Simulation summary

strontium nickelate (001) (Pnma), 10.7 Å film by MACE-MPA-0 (machine-learned potential) (remark: doubtful) => surface energy γ 1.01 J m⁻²
GeSeS (P21/c), S vacancy by DD-RSH-CAM => trap level E_t − E_v (+2/0) 0.71 eV, trap depth E_c − E_t (+2/0) 2.49 eV, trap level E_t − E_v (0/-1) 2.62 eV, trap depth E_c − E_t (0/-1) 0.57 eV, trap level E_t − E_v (-1/-2) 2.70 eV, trap depth E_c − E_t (-1/-2) 0.49 eV
TaRhPtZn (I-4m2) by HSE => E_form -0.79 eV per atom
SrP7 (P21/c), (001) surface, ending in P over P, P, P, P and P by r²SCAN => work function 4.38 eV
LiCaBiMoO6 (110) (Pna21) by r²SCAN => surface energy γ 0.41 J m⁻²
P-43m Cu3TaS4(110) on Pmc21 AlGaN2(100) [wurtzite (11-20)] by r²SCAN+rVV10 with HSE06 band edges => band offset VBM(film) − VBM(substrate) 0.45 eV, band offset CBM(film) − CBM(substrate) -1.10 eV
orthorhombic PbO(100)/orthorhombic perovskite GdGaO3(110) interface by r²SCAN+rVV10 with HSE06 band edges (remark: 4f levels left out) => band offset VBM(film) − VBM(substrate) 1.67 eV, band offset CBM(film) − CBM(substrate) -1.25 eV
Y6FeSn2 (P-62m) by r²SCAN => calculated E_gap with SO coupling 0.00 eV
UOIBr2 (C2/m) by r²SCAN+rVV10 => electron band mass 21.00 mₑ
TiNi2Pd6 (C2/m) by r²SCAN => magnetization M 0.20 μ_B/atom
Cu2CdSiSe4 (I-42m), at 300 K by r²SCAN => frequency at 50% cumulative lattice thermal conductivity for 100 nm grains 37 cm⁻¹, frequency at 90% cumulative lattice thermal conductivity for 100 nm grains 78 cm⁻¹
BeGeN2 (Pmc21) by DD-RSH-CAM with spin-orbit coupling => calculated electronic band gap 5.47 eV; vs experiment: band gap = 4.9 eV (powder, diffuse reflectance)
Sr4CaZn (P4/mmm) by r²SCAN => C11 31.7 GPa, C12 4.4 GPa, C13 11.0 GPa, C33 25.9 GPa, C44 10.9 GPa, C66 5.8 GPa
Lu4O (Pm-3m) by r²SCAN+rVV10 => E_form -1.16 eV per atom
ZnGePSb (Cc) by GLLB-SC => electron band mass 0.05 mₑ
TaNb3As4 (Cm) by MACE-MPA-0 (machine-learned potential) => volume per atom 17.5 A^3/atom
RbNaCoO3 (C2/c) by r²SCAN+U => m*_DOS (electrons) 4.5 mₑ, effective density of states in the conduction band at 300 K 2.4e+20 cm^-3, energy difference from the first conduction band to the next with the same spin 0.87 eV, hole effective mass 9.3 mₑ, hole DOS effective mass 13 mₑ, hole effective density of states (Nv) at 300 K 1.1e+21 cm^-3
Sr5Nb4O15 (P-3c1), migration of the Sr vacancy, ion charge: 2, path: the easiest by r²SCAN on a learned potential's paths => migration energy ΔE_m 0.64 eV
Mg4PbSiO8 (P3m1) by WC (remark: doubtful: it includes the strain energy of another functional's geometry) => E_form -2.39 eV per atom
ScCo2Al (Fm-3m) by r²SCAN => L* 76, a* value 1, b* coordinate in CIELAB colour space 2, colour coordinate C* (CIELAB) 2
BaPt2Cu3 (P6/mmm) by r²SCAN => bulk modulus K 112 GPa
Ta4FeGa (P4/mcc) by r²SCAN => rigidity modulus 117 GPa, modulus of elasticity 294 GPa, Poisson ratio (ν) 0.26, ρ 14.4 g/cm³, inverse volume compressibility 201 GPa, universal anisotropy index A^U 0.03
FeCoSi (Pnma), double counting: fixed, kelvin: 600 by r²SCAN+DMFT at 600 K with a fixed double counting, paramagnetic => E_g (DMFT, paramagnetic) 0.0 eV, DMFT long-time local moment along one axis in the paramagnetic state, maximum over sites 0.77 Bohr magnetons, largest equal-time local moment along one axis in DMFT 1.84 Bohr magnetons
Hf2Mn2Fe2Si5 (Ibam), double counting: fixed, kelvin: 600 by PBEsol+DMFT at 600 K with a fixed double counting => magnetic-ion PDOS normalized to the total DOS at the poorer DMFT gap edge (0 when the gap is absent or determined by a wide band) 0.00 %